Computed values

LaS(100)/SeO2(100) junction
functional: r²SCAN+rVV10
minimum interfacial distance: 2.22 angstrom
interfacial dipole energy: -3.41 eV

Nb5Rh4Zn (space group P4/mmm)
functional: r2SCAN
number of 4d electrons per niobium atom in filled states: 4.2
EF-referenced center of mass of the occupied Nb 4d partial DOS: -2.34 eV
number of 4d electrons per rhodium atom in filled states: 8.2
EF-referenced center of mass of the occupied Rh 4d partial DOS: -2.99 eV
number of 3d electrons per zinc atom in filled states: 9.9
EF-referenced center of mass of the occupied Zn 3d partial DOS: -7.16 eV

Pa2ReC2 (space group I4/mmm)
functional: r2SCAN
cell volume per atom: 16.2 A^3/atom

AgAlTeS (space group Cc)
functional: r²SCAN+rVV10
average Bader volume of Ag: 23.0 Å^3
average Bader volume of Al: 6.5 Å^3
average Bader volume of Te: 41.4 Å^3
average Bader volume of S: 29.9 Å^3

Cu2Au6Ge (space group C2/m)
functional: r2SCAN
L* (CIELAB colour): 84
CIELAB red-green coordinate a*: 4
color parameter b*: 7
colour coordinate C* (CIELAB): 8

Ca3WO6 (space group R-3), Sm on Ca's site
functional: HSE06
remark: further charges may be stable; 4f levels left out
trap level Et − Ev (1+/0): 4.12 eV
trap depth Ec − Et (1+/0): 0.75 eV

LaUO2Cl2 (space group P4mm)
functional: HSE06
maximum absolute local magnetic moment on U (atomic-sphere integration): 2.39 Bohr magnetons

Y2ScPtGa3Ge2 (space group Amm2)
functional: r2SCAN
shear modulus: 38.3 GPa
E-modulus: 101 GPa
Poisson ratio (ν): 0.32
mass per unit volume: 7.46 g/cm3
bulk modulus: 91.7 GPa
universal elastic anisotropy (AU): 2.5

P63/mmc NiSb(10-10) on P-43m Cu3NbSe4(100)
functional: r²SCAN+rVV10
minimum interfacial distance: 2.48 angstrom

ScSe (space group P63/mmc), (10-12) surface
functional: r2SCAN
specific surface energy: 0.93 J/m^2

vacancy-ordered double perovskite Cs2TeI6
functional: RPBE
a-axis length: 12.774 angstrom
experimental value: a = 11.709 Å (300 K, time-of-flight neutron powder diffraction)

BeGeN2 (space group I-42d), +0.8% biaxial strain in the (001) plane
functional: GLLB-SC
theoretical band gap: 5.17 eV
experimental value: unstrained BeGeN2 (Pmc21): band gap = 4.9 eV (powder, diffuse reflectance)